## TaRuAs (#216), electrons in the conduction band
HSE06+SOC results
Seebeck coefficient at room temperature and a carrier concentration of 1e+18 cm⁻³: -464 μV K⁻¹
Seebeck coefficient at room temperature and a carrier concentration of 1e+19 cm⁻³: -270 μV K⁻¹
Seebeck coefficient at room temperature and a carrier concentration of 1e+20 cm⁻³: -104 μV K⁻¹
Seebeck coefficient at room temperature and a carrier concentration of 1e+21 cm⁻³: -51 μV K⁻¹

## Cs2TlCu2Cl6 (#12)
hybrid DFT (HSE06) results
maximum magnitude of the atomic-sphere moment μ(Cu): 0.34 Bohr magnetons

## Ca3Ni6Pd2Pt (#166)
DFT (r2SCAN) results
saturation magnetization: 0.18 T
electron spin polarisation at ε_F: -51 %

## Sb2O5 (#15)
DFT (r2SCAN) results
one-dimensional r.m.s. amplitude of vibration of antimony atoms at 0 K: 0.029 Å
one-dimensional r.m.s. amplitude of vibration of oxygen atoms at 0 K: 0.054 Å

## RbI2Br (#62)
r2SCAN+rVV10 results
energy above the ground-state hull: 0.0 meV/atom
cohesive energy of the solid: 2.31 eV atom⁻¹
density: 4.45 g/cm³
formation energy with SOC: -1.003 eV atom⁻¹

## Ti4Ge2N7 (#166)
r2SCAN+rVV10 results
volume per atom: 10.4 Å3/atom

## FeSc2PuO8 (#65)
r2SCAN+U results
formation energy from the elements: -2.85 eV atom⁻¹

## Nb3V2Ge3 (#193)
DFT (r2SCAN) results
resistivity × MFP, worst axis: 31.8 ×10⁻¹⁶ Ω m²
spin polarisation of the current: 2 %

## N (#12), at p = 1.5 GPa
rev-vdW-DF2 results
calculated band gap E_g: 6.48 eV
experiment: N2 (Pa-3): optical gap 8.5 eV (film, 6 K, VUV absorption)

## Ni8BAs2 (C2/m)
DFT (r2SCAN) results
free-carrier plasma frequency: 3.68 eV
Fermi velocity v_F (rms): 3.47 ×10⁵ m/s
bulk resistivity × electron mean free path: 13.5 ×10⁻¹⁶ Ω m²
smallest principal plasma frequency: 2.91 eV
largest intraband plasma frequency: 4.64 eV
resistivity–mean free path product along the best axis: 9.11 ×10⁻¹⁶ Ω m²

## Sc4Pt2PdCu (#166), Ga_{Pt}, site fraction 1/8
r2SCAN+rVV10+SOC results
N(E) within ~0.4 eV of E_F: 0.571 states/eV per atom

## V11Mo (Immm), +1.5% uniaxial strain along [010]
hybrid DFT (HSE06) results
calculated band gap E_g: 0.00 eV

## GaTeF (#58), temp. 300 K
r2SCAN+rVV10 results
median speed of the phonons responsible for heat conduction along the hardest heat-flow direction: 1.2 km s⁻¹
median lifetime of phonons carrying heat along the worst-conducting direction: 24 ps

## Ge1−xSnx (x = 0.0625)–HgxZn1−xS (x = 0.375) heterointerface on a (110) Ge substrate
HSE06+SOC results
valence band lineup (first layer measured from the second layer): 1.662 eV
calculated band gap E_g of the first layer: 0.482 eV
calculated band gap E_g of the second layer: 1.799 eV

## 4H-SiC, B_{Si}-P_{Si} complex
hybrid DFT (HSE06) results
binding energy (Fermi energy at the valence band edge, positive = bound): 0.21 eV
binding energy (Fermi energy at mid-gap, positive = bound): 0.50 eV
binding energy (Fermi energy at the conduction band edge, positive = bound): 0.50 eV
binding energy (neutral defects, positive = bound): 3.35 eV

## GdOsB2 (#62)
DFT (r2SCAN) results
saturation magnetization: 1.59 T
electron spin polarisation at ε_F: -4 %